{"compound": "In2Ga4AlP7", "space_group": "Imm2", "system": "-2% axial strain in the [100] direction", "method": "r2SCAN", "volume per atom [Å³ per atom]": 21.5}
{"compound": "HgPb3S2Te2", "space_group": "Cm", "method": "PBEsol", "volume per atom [Å³ per atom]": 32.4}
{"compound": "Ba2MnZnO2SeS", "space_group": "P3m1", "method": "MACE-MPA-0 (machine-learned potential)", "volume per atom [Å³ per atom]": 23.7}
{"compound": "BaPt3", "space_group": "R-3m", "method": "r2SCAN+SOC", "volume per atom [Å³ per atom]": 24.6}
{"compound": "Sn3Pb2Si3", "space_group": "Amm2", "system": "at 1 GPa", "method": "MACE-MPA-0 (machine-learned potential)", "volume per atom [Å³ per atom]": 30.0}
{"compound": "FrGdCuS3", "space_group": "Cmcm", "method": "r2SCAN+rVV10", "volume per atom [Å³ per atom]": 27.1}
{"compound": "CsRbPbBr4", "space_group": "I4mm", "method": "r2SCAN+rVV10", "volume per atom [Å³ per atom]": 42.8}
{"compound": "B2SbAs", "space_group": "Cm", "system": "ordered, space group Cm, 50% unlike pairs", "method": "HSE06", "volume per atom [Å³ per atom]": 15.7}
{"compound": "NaHTe", "space_group": "P21/m", "method": "HSE06", "volume per atom [Å³ per atom]": 24.3}
{"compound": "V5Fe4Zn", "space_group": "P4/mmm", "method": "r2SCAN", "volume per atom [Å³ per atom]": 13.2}
{"compound": "Co2Ni3Cu", "space_group": "P4/mmm", "method": "r2SCAN", "volume per atom [Å³ per atom]": 10.7}
{"compound": "Na3Ca3AsSb2", "space_group": "P-62m", "method": "MS1", "volume per atom [Å³ per atom]": 28.0}
{"compound": "Ac3CoO6", "space_group": "Cmc21", "method": "r2SCAN+U", "volume per atom [Å³ per atom]": 17.4}
{"compound": "Ni3P2S8", "space_group": "P-3m1", "method": "r2SCAN+rVV10", "volume per atom [Å³ per atom]": 20.8}
{"compound": "fluorite-type PtSn2", "space_group": "Fm-3m", "system": "-0.75% biaxial strain in the (111) plane", "method": "PBEsol", "volume per atom [Å³ per atom]": 22.3, "experimental value": "unstrained PtSn2 (Fm-3m): volume 22.25 Å³/atom (diffraction)"}
{"compound": "Hf6Fe5Co", "space_group": "Immm", "method": "r2SCAN", "volume per atom [Å³ per atom]": 15.5}